crystal; space group; case; theory; remark; result; experimental value
Al2AsSb; P-4m2; +1% biaxial strain in the (001) plane; DFT-PBE; -; lowest zone-center optical phonon frequency (negative if imaginary) 82.55 cm⁻¹; -
PrAgSn; P63mc; -; DFT (r2SCAN); -; "mass per unit volume 7.87 g/cm^3; formation energy with respect to competing phases -60 meV per atom; electronic DOS g(EF) 0.13 per eV per atom"; -
CoFe3V2O10; C2; -; r²SCAN+U; -; "maximum altermagnetic spin splitting 0.43 eV; average altermagnetic spin splitting 0.151 eV; energy of the lowest non-altermagnetic order relative to the lowest altermagnetic order 11.0 meV per magnetic atom"; -
LiIn; Pm-3m; -; PBE+D3(BJ); -; "electronic DOS in a window of about ±0.2 eV centered on the Fermi energy 0.287 states/eV per atom; isotropically averaged Drude plasma energy 8.014 eV; bulk resistivity × MFP, directional mean 9.878 10⁻¹⁶ Ω m²"; -
LaZnAl3; I4mm; -; DFT (r2SCAN); -; magnetic moment 0.0 μ_B/atom; -
GaB2N2P; P3m1; on the lattice of AlB2N2P; r²SCAN0; -; calculated lowest direct bandgap 3.160 eV; -
ε-GaTe; P-6m2; sheet, 1 layer; PET-OMAD-S+D3(BJ) (machine-learned potential); -; cleavage energy Ecl 0.5 J m⁻²; -
wurtzite zinc monosulfide; P63mc; -; DFT-PBEsol; -; mean atomic volume 19 Å3/atom; volume 19.81 Å³/atom (diffraction)
CeYSc2O6; Pmc21; -; r²SCAN+U; -; mean atomic volume 13 Å3/atom; -
Cs2Se3S2; Cmc21; -; r²SCAN+rVV10; -; mean atomic volume 32 Å3/atom; -
RhAgCu2; P3m1; -; DFT (r2SCAN); -; lowest zone-center optical phonon frequency (negative if imaginary) 58.55 cm⁻¹; -
AgRhO2; R-3m; -; DFT-PBEsol; -; mean atomic volume 12 Å3/atom; -
TlCo4S4; Cmmm; -; DFT (r2SCAN); -; magnetic moment 0.2 μ_B/atom; -
layered LiCoO2; R-3m; -; r²SCAN+U; -; "mass per unit volume 5.10 g/cm^3; formation energy with respect to competing phases -58 meV per atom"; density 5.03 g/cm³
HfNb2C; P63/mmc; -; DFT-PBEsol; -; electronic DOS in a window of about ±0.2 eV centered on the Fermi energy 1.004 states/eV per atom; -
Cs3TlF6; P21/c; -; DFT (r2SCAN); without LO-TO splitting; highest phonon wavenumber at q = 0 (without LO–TO splitting) 445 cm⁻¹; -
ScZrNi; Fmmm; -; DFT (r2SCAN); -; "mass per unit volume 5.86 g/cm^3; energy of cohesion 5.06 eV/atom; electronic DOS g(EF) 1.06 per eV per atom"; -
TlSrBr3; Pnma; -; r²SCAN+rVV10; -; "mass per unit volume 5.00 g/cm^3; formation energy with respect to competing phases 41 meV per atom; energy of cohesion 3.56 eV/atom"; -
TlTiCl3; C2/m; -; r²SCAN+U+rVV10; -; "mass per unit volume 4.67 g/cm^3; formation energy with respect to competing phases -12 meV per atom"; -
orthorhombic copper metagermanate; -; -; rev-vdW-DF2; -; mean atomic volume 12 Å3/atom; volume 11.95 Å³/atom (diffraction)
TaSeS; P63mc; -; DFT (r2SCAN); -; formation energy -1.1 eV/atom; -
YAl2AsSe6; P1; -; r²SCAN+rVV10; -; calculated direct gap Eg^dir 1.83 eV; -
KZnN; P63/mmc; -; DFT (r2SCAN); -; "mass per unit volume 4.00 g/cm^3; energy of cohesion 2.40 eV/atom"; -
PbBrCl; Pnma; -; r²SCAN+rVV10; -; formation energy -1.2 eV/atom; -